Computed values

Calculations on Bi substituting for Zn in ZnBr2 (P42/nmc) (1 in 8) with TASK yield a M_tot per cell of 1 μB and a max. atomic spin moment m_s of 0.371 μB.

Calculations on SnGeS2 (R-3m) with PET-OMAD-S (machine-learned potential) yield a volume of 21.2 Å³/atom.

Calculations on Sb₂S₂Te (R3m, no. 160) with SevenNet-0+D3(BJ) (machine-learned potential) yield a volume of 26.3 Å³/atom.

With PBEsol, we obtain for WMn₂ (Fd-3m, no. 227) a min. optical phonon freq. at Γ (imag. as negative) of 117.3 cm-1.

Calculations on delafossite PdCoO₂ (R-3m, no. 166) (+1.2% shear deformation between [11-20] and [0001]) with PBEsol yield a near-Fermi-level density of states (DOS, window half-width ≈ 0.2 eV) of 0.190 states/eV per atom, an average band velocity magnitude at E_F of 4.486 10⁵ m/s, a direction-averaged Drude plasma frequency of 3.559 eV, an orientationally averaged ρλ figure of merit of 22.60 10⁻¹⁶ Ω m², a strain energy of 0.281 meV atom⁻¹ and a shear component of the stress tensor of 0.744 GPa. As measured, PdCoO2 (R-3m) has a plasma energy of 0.285 eV (along c, at room temperature, from a fit to reflectance spectra, on a single crystal).

Calculations on ZrV₂O₆ (Pbcn, no. 60) with r2SCAN+U (remark: the magnetic order is undecided) yield a maximum magnetic moment on an individual atom of 0.80 μB, a volume magnetization μ_0M of 0.25 T and an energy advantage of parallel spin alignment over the best alternative arrangement of 1 meV per magnetic atom.

With r2SCAN, we obtain for Mn₂MoAl (P4/mmm, no. 123) a mean net atomic charge of Mn from Bader analysis of -0.08 e, a mean net atomic charge of Mo from Bader analysis of -0.21 e and a mean net atomic charge of Al from Bader analysis of 0.37 e.

With r2SCAN, we obtain for Sc₈Mo (I4/mmm, no. 139) an orbital-resolved DOS at E_F for Sc 3d (eV⁻¹ per Sc atom) of 0.89 and an orbital-resolved DOS at E_F for Mo 4d (eV⁻¹ per Mo atom) of 0.60.

Calculations on MgCr₂V₂S₈ (Imm2, no. 44) with r2SCAN (remark: without LO-TO splitting) yield a highest phonon wavenumber at q = 0 (without LO–TO splitting) of 419 cm-1.

Calculations on MgZrWO6 (P42nm) with r2SCAN yield an electron Fröhlich coupling constant of 4.99, an electron-polaron binding energy E_b of 407 meV, a valence-band Fröhlich constant of 3.61, a polaron binding energy E_p (holes) of 292 meV, a hole effective mass including the polaron correction of 4.7 m_0 and a mean LO phonon frequency ω_LO of 77 meV.

With r2SCAN, we obtain for ThIrAl (P-62m) a mean Bader atomic volume of thorium of 21.3 Å3, a mean Bader atomic volume of iridium of 30.5 Å3 and a mean Bader atomic volume of aluminum of 10.1 Å3.

Calculations on Cu2ZnSiSe4 (I-4) (at 600 K) with r2SCAN yield a lattice thermal conductivity along the a axis of 2.2 W/(m·K), a κ_L,b of 2.2 W/(m·K) and a κ_L along c of 2.2 W/(m·K).

With r2SCAN+rVV10, we obtain for amorphous Al₀.₅Si₀.₅O₀.₉₇N₀.₅₂ (remark: a learned potential made the glass) a density of 2.91 g/cm3.

Calculations on cubic AgBr(110) on top of orthorhombic BaZnF₄(010) with r2SCAN+rVV10 with HSE06 band edges yield a band offset VBM(AgBr) − VBM(BaZnF₄) of 3.54 eV and a band offset CBM(AgBr) − CBM(BaZnF₄) of -1.68 eV.

Calculations on LaSc2O4 (Cmcm) with r2SCAN yield a spectral position of the reflectivity minimum of 550 nm and a reflectivity at the dip wavelength of 5 %.

Calculations on Ni2ZnAl (Fm-3m) with r2SCAN yield a density of electronic states at ε_F of 0.50 per eV per atom.